r²SCAN gives Y3As2Te (P-3m1) a bulk elastic modulus of 75 GPa. r²SCAN predicts that UCoB4 (Pbam) has a bulk elastic modulus of 216 GPa. r²SCAN gives MnThSi (#129) a bulk elastic modulus of 90 GPa. r²SCAN predicts that Mn6VTi5 (#71) has a bulk elastic modulus of 67 GPa. r²SCAN predicts that FeRhPdCu (F-43m) has a bulk elastic modulus of 199 GPa. r²SCAN predicts that RhRuTaMg (#216) has a bulk elastic modulus of 214 GPa. GGA-PBEsol gives TaNiAs (P-62m) a bulk elastic modulus of 213 GPa. r²SCAN gives Au2CoSc8 (#12) a bulk elastic modulus of 76 GPa. PET-OMat-S (machine-learned potential) gives RuCo3Ge3Si (R3) a bulk elastic modulus of 159 GPa. r²SCAN+rVV10 predicts that SnCs6O (#160) has a bulk elastic modulus of 5 GPa. r²SCAN+U gives Ti2O3 (#60) a bulk elastic modulus of 209 GPa. In experiments on Ti2O3 (R-3c), the bulk modulus is 207.6 GPa (adiabatic). MACE-MPA-0 (machine-learned potential) predicts that SnLa2CaO6 (#146) has a bulk elastic modulus of 98 GPa. r²SCAN+rVV10 gives Y3Sr2Te6 (#12) a bulk elastic modulus of 39 GPa. r²SCAN+U gives TaUK2O6 (#225) a bulk elastic modulus of 173 GPa. r²SCAN predicts that HfCo6Ge4 (#187) has a bulk elastic modulus of 205 GPa. rVV10 predicts that crocoite (CrPbO4) has a bulk elastic modulus of 55 GPa. When it is measured, the bulk modulus is 57 GPa (powder, 295 K, X-ray diffraction in a diamond cell). r²SCAN predicts that Cr3Mo3B4 (#38) has a bulk elastic modulus of 253 GPa. LDA predicts that B1 InAs (at p = 1 GPa) has a bulk elastic modulus of 83 GPa. In experiments on InAs (rock-salt, Fm-3m), the bulk modulus is 40.6 GPa (high-pressure phase, extrapolated to zero pressure, EDXD). r²SCAN gives RhNi7Si8 (#2) a bulk elastic modulus of 185 GPa. r²SCAN predicts that Sn3Pd (#64) has a bulk elastic modulus of 73 GPa. r²SCAN predicts that Ni5Ti (#65) has a bulk elastic modulus of 208 GPa. r²SCAN+U predicts that MoInF6 (#225) has a bulk elastic modulus of 100 GPa. r²SCAN predicts that Y3ZrO (Pm-3m) has a bulk elastic modulus of 71 GPa. r²SCAN predicts that ZnAl2SeS3 (P1) has a bulk elastic modulus of 50 GPa.